First-principles data

At the HSE06 + spin-orbit coupling level, InRh2Nb2Sb in I-42d shows an intrinsic a-axis conductivity normalised by the relaxation time τ at 600 K of 0.0020 ×10¹⁸ per Ω m s, an intrinsic a-axis conductivity normalised by the relaxation time τ at 900 K of 0.056 ×10¹⁸ per Ω m s, a conductivity-to-relaxation-time ratio (undoped, c direction, 600 K) of 0.00091 ×10¹⁸ per Ω m s and a conductivity-to-relaxation-time ratio (undoped, c direction, 900 K) of 0.025 ×10¹⁸ per Ω m s.
According to HSE06 with r²SCAN's spin-orbit shift, a vertical HfSeS/zirconium disulfide heterostructure of monolayers has a calculated Eg(ZrS2) of 1.981 eV and a calculated Eg(HfSeS) of 1.411 eV.
At the r²SCAN with HSE06 band edges level, a Si antisite on the Be site in BeAg2SiSe4 in I-4 shows a (0/2+) transition level above the valence band of 1.23 eV and a (0/2+) transition level below the conduction band of 1.21 eV.
According to DFT-LDA, Zn2SrBa2 in P-3m1 has a near-Fermi-level density of states (DOS, window half-width ≈ 0.2 eV) of 1.031 states/eV per atom.
At the HISS level, Ge2Si in Fm-3m shows a calculated Eg of 0.00 eV.
In the lab, TiNiSb (F-43m) shows a volume of 16.92 Å³/atom (diffraction). According to optB86b-vdW, TiNiSb in F-43m has an atomic volume of 17.2 Å^3/atom.
According to r²SCAN + spin-orbit coupling, GaTi3VSe8 in R3m has a spin magnetization of 0.08 T.
According to PET-OMat-S (machine-learned potential), HgAsP in P3m1 (remark: doubtful: it relaxed to a cell whose proportions differ from the given one's by over 8%) has a bulk modulus K of 14 GPa.
According to r²SCAN with HSE06 band edges, a N substitutional on O in Bi2SO10Te2 in C2/c (Wyckoff position 8f (0.2, 0.39, 0.01), at the chemical potential limit most favorable to the defect) (remark: further charges may be stable) has a formation energy for EF in the middle of the band gap of 2.94 eV.
According to GGA-PBEsol, neutral Cu at an interstitial site in ordered Ga0.2Al0.8Sb in I-4 (30 atoms/cell) has a largest atomic shift in the host crystal of 0.023 Å.
At the r²SCAN+rVV10 with HSE06 band edges level, P-3m1 BaMg2Sb2(0001) on P212121 BaSiO3(001) shows a valence band discontinuity ΔEv (positive if higher in BaMg2Sb2) of 4.59 eV and a conduction band discontinuity ΔEc (positive if higher in BaMg2Sb2) of -0.70 eV.
At the r²SCAN+rVV10 level, SnCs2I5Br in I4mm shows a DOS effective mass md* of the conduction band of 0.23 m0, a Nc at 300 K of 2.8e+18 cm^-3, a gap to the next-higher conduction band of 3.94 eV, a mh* of 1.0 m0, an effective hole mass for density of states calculations of 2.0 m0 and a valence band effective density of states Nv at 300 K of 7.3e+19 cm^-3.
At the r²SCAN level, cubic In2Ge2O7 shows a C11 of 419 GPa, a C12 of 134 GPa and a C44 of 75.6 GPa.
According to r²SCAN, Zr4Mg2Sc in Cmmm has a Sc 3d contribution to N(EF) in states per eV per Sc atom of 1.15 and a Zr 4d contribution to N(EF) in states per eV per Zr atom of 0.82.
At the r²SCAN level, Pa3LiNa4S8 in R-3m shows a zz component of the Li electric-field-gradient tensor in its principal axis system of 0.01 ×10²¹ V/m².
According to r²SCAN+rVV10 shifted to the HSE06 gap, Al2EuBr8 in P2/c has a refractive index at 589 nm for light polarized at 3° to a of 1.74, a refractive index (589 nm, nearly ⊥ ab plane) of 1.75 and a refractive index along the b axis at 589 nm of 1.76.